DFT results

With r2SCAN, we obtain for F6MoRb (R-3) a ΔEf of -2.90 eV per atom. In the lab, it shows a formation enthalpy of -2099 kJ/mol (298 K, alkaline hypochlorite hydrolysis calorimetry). Calculations on C19H13ClN2 (P-1) with r2SCAN+rVV10 shifted to the HSE06 gap yield a photon energy at which the direct absorption coefficient reaches 1 μm⁻¹ of 3.37 eV, a calculated blueshift of the absorption onset from the bandgap of 0.00 eV, a photon energy at which the direct absorption coefficient reaches 10 μm⁻¹ of 3.51 eV, an absorption coefficient at 589 nm from direct transitions of 0.00 per μm and an ideal solar cell efficiency η (thickness L = 0.5 μm, direct absorption) of 1.8 %. Calculations on P on S's site in GeS2 (I-42d) with r2SCAN with HSE06 band edges yield a ZPL energy for hole capture by the -1 charge state of 1.91 eV, a relaxation energy for hole capture in charge state -1 of 0.34 eV, a mean phonon energy ħω for hole capture at q = -1 of 43 meV, a lower bound to the Huang-Rhys S factor for hole capture at a centre in charge state -1 of 7.9, a classical energy barrier for hole capture by multiphonon emission at charge -1 of 1.82 eV and a peak photon energy emitted if hole capture by the -1 charge state is radiative of 1.57 eV. Calculations on hexagonal MoTe2(0001) on top of rhombohedral NaTmS2(0001) with r2SCAN+rVV10 yield an ideal work of separation (W_sep) of 0.28 J/m², a shortest distance across the interface of 3.11 Å and a dipole potential step across the interface of 0.88 eV. Calculations on antifluorite Li2O(111) on top of tetragonal SrCu2O2(100) with r2SCAN+rVV10 yield an ideal work of separation (W_sep) of 0.889 J/m², a shortest distance across the interface of 1.90 Å and a dipole potential step across the interface of -0.726 eV. Calculations on Be2CdS2Se (Imm2) with r2SCAN+D4 yield an effective mass of electrons of 0.45 m_e. With r2SCAN, we obtain for Np2AsON (P3m1) an ε2 at 3 eV excluding the intraband (Drude) term of 9.0 and an ε2 at 5 eV excluding the intraband (Drude) term of 6.3. Calculations on MgRuSn (P4/nmm) with r2SCAN yield a calculated energy band gap of 0.00 eV.